cinnabar (mercury sulfide) [P3221], lanthanum at the mercury position (LaHg), under the most favorable growth conditions for the defect
functional: r2SCAN+rVV10 with HSE06 band edges
formation energy for EF in the middle of the band gap: 1.01 eV

rhombohedral YHf3N4 [R-3m]
functional: r²SCAN
bulk modulus K: 251 GPa

monoclinic Cu2ZnSiSeS3 [Cm]
functional: r²SCAN
ΔHf: -0.62 eV/atom

Ti3Ni2Pd [P4/mmm]
functional: r²SCAN
stiffness matrix element C11: 213 GPa
stiffness matrix element C12: 118 GPa
stiffness matrix element C13: 129 GPa
stiffness matrix element C33: 243 GPa
stiffness matrix element C44: 63.6 GPa
stiffness matrix element C66: 54.8 GPa

1T-SnSe2 [P-3m1]
functional: DFT-LDA
lowest ω_opt(Γ) (< 0 if imaginary): 129.4 cm⁻¹

(11-20)-oriented rhombohedral Co3AgCu3 surface [R3m], 6.4 Å thick
functional: GGA-PBEsol
specific surface energy: 1.89 J m⁻²

BaLa2O4 [Fd-3m], interstitial O, in the growth that favours it most
functional: r2SCAN with HSE06 band edges
formation energy for EF in the middle of the band gap: 0.77 eV

monoclinic YSc3S6 [P21/m], negative charge carriers (e⁻)
functional: HSE06+SOC
Seebeck coefficient at 900 K and a carrier concentration of 1e+18 cm⁻³: -602 μV/K
Seebeck coefficient at 900 K and a carrier concentration of 1e+19 cm⁻³: -404 μV/K
Seebeck coefficient at 900 K and a carrier concentration of 1e+20 cm⁻³: -210 μV/K
Seebeck coefficient at 900 K and a carrier concentration of 1e+21 cm⁻³: -55 μV/K

orthorhombic CuGaO2 (copper gallium oxide) [Pna21], (010) biaxial strain, ε = -2.4%
functional: HSE
remark: doubtful
calculated bandgap: 1.04 eV
experiment: CuGaO2 (Pna21): optical gap = 1.47 eV (at an unstated temperature, by diffuse reflectance, on a powder)

monoclinic La6PdAu2C [P21/c]
functional: r²SCAN
La 5d projected DOS at the Fermi level (states/eV per La atom): 1.13
La 4f projected DOS at the Fermi level (states/eV per La atom): 0.099
Pd 4d projected DOS at the Fermi level (states/eV per Pd atom): 0.13
Au 5d projected DOS at the Fermi level (states/eV per Au atom): 0.067
C 2p projected DOS at the Fermi level (states/eV per C atom): 0.19

tetragonal Sc3Ru2Zn [P4/mmm]
functional: optPBE-vdW
ΔHf: -0.58 eV/atom

orthorhombic Mg3V2O8 (magnesium orthovanadate) [Cmce]
functional: a photodiode's simulation (drift-diffusion, with HSE06's gap and AMSET on r2SCAN's bands)
bandwidth-efficiency product: 0.00 GHz
quantum efficiency under 248 nm illumination: 0.00 %

rhombohedral SrHgGa2Cl8 [R-3]
functional: r2SCAN+rVV10
average Bader volume of Sr: 19.4 Å^3
average Bader volume of Hg: 39.8 Å^3
average Bader volume of Ga: 11.0 Å^3
average Bader volume of Cl: 32.3 Å^3

tetragonal CuSnSb2 [I-42d], (001) biaxial strain, ε = -0.75%
functional: r²SCAN
volume per atom: 29.4 Å³ per atom

hexagonal Y3Mg3NiPt2 [P-62m]
functional: r²SCAN
interband part of Im ε(ω) at a photon energy of 0.5 eV: 81
interband part of Im ε(ω) at a photon energy of 0.75 eV: 56
interband part of Im ε(ω) at a photon energy of 1 eV: 40
interband part of Im ε(ω) at a photon energy of 1.25 eV: 24
interband part of Im ε(ω) at a photon energy of 1.5 eV: 16
interband part of Im ε(ω) at a photon energy of 2 eV: 21

Sr2CoRuO6 [C2/m]
functional: the RPA on formation and cohesion (on r2SCAN's orbitals)
remark: from ferromagnetic hcp Co
RPA-calculated E_form: -1.99 eV/atom

YRu2RhB2 [Cmmm]
functional: r²SCAN
EFG tensor eigenvalue Vzz for Y: 12.1 ×10²¹ V/m²
EFG asymmetry parameter η at the Y site: 0.40
EFG tensor eigenvalue Vzz for Ru: 5.28 ×10²¹ V/m²
EFG asymmetry parameter η at the Ru site: 0.85
magnitude of the Ru quadrupole coupling constant: 58.8 MHz
highest ν_NQR(Ru): 15.9 MHz

InGaAs2(110) contacted by ScNi2Ga
functional: r²SCAN
interface energy: 0.22 J m⁻²

cubic MgZrRhAl [F-43m]
functional: r²SCAN
bulk modulus divided by modulus of rigidity: 2.20
longitudinal speed of sound: 5.90 km/s
transverse speed of sound: 3.14 km/s
average sound velocity: 3.50 km/s
θ_Debye: 409 K
κL,min: 1.0 W/(m·K)

orthorhombic Sr3Pt2Bi3 [Cmcm]
functional: r2SCAN+rVV10
R(450 nm): 43 %
R(550 nm): 40 %
R(633 nm): 43 %
R(650 nm): 45 %

cubic PtTe2 (platinum ditelluride) [Pa-3], neutral tellurium self-interstitial (Te(i)), 24-site supercell, μ_Pt at the Pt-rich limit
functional: PET-OMat-S (machine-learned potential)
ΔEf: 3.55 eV

(20-1)-oriented monoclinic BaTe2F10 surface [C2/c], terminated by 2 F over F
functional: r2SCAN+rVV10
specific surface energy: 0.31 J m⁻²

Be2SeTe [I-42d], (110) surface, 9.5 Å film
functional: r²SCAN
specific surface energy: 0.48 J m⁻²

monoclinic Cs3AlTe3 [P21/c], 300 K
functional: r2SCAN+rVV10
median phonon MFP for thermal transport: 6.9 nm
κ-weighted median phonon speed: 1.0 km/s
median relaxation time τ of the heat carriers: 5.3 ps